Experimental results

HfSn2 (P6222, Z = 3, powder) was studied experimentally, and its cell volume V equals 198 Å³.

Mn (α (A12), I-43m, 58 atoms per cell) was studied experimentally, and its cell volume V equals 697 Å³.

RbSmS2 (α-NaFeO2 type, R-3m, hexagonal axes, Z = 3, X-ray diffraction) was studied experimentally, and its cell volume V equals 340 Å³.

CoAsS (Pca21, Z = 4, diffraction) was studied experimentally, and its cell volume V equals 174 Å³.

BeO (high-temperature tetragonal, rutile-related, P42/mnm, 8 atoms per cell, 2373 K) was studied experimentally, and its cell volume V equals 62 Å³.

C3H3ON (P21/c, Z = 4, 298 K, diffraction) was studied experimentally, and its cell volume V equals 312 Å³.

As measured, Tl2Mo6Se6 (Tl2Mo6Se6 type, P63/m, Z = 1, X-ray diffraction) is found to have a cell volume V of 311 Å³.

As measured, KIO3 (P1, 20 atoms per cell, diffraction) is found to have a cell volume V of 356 Å³.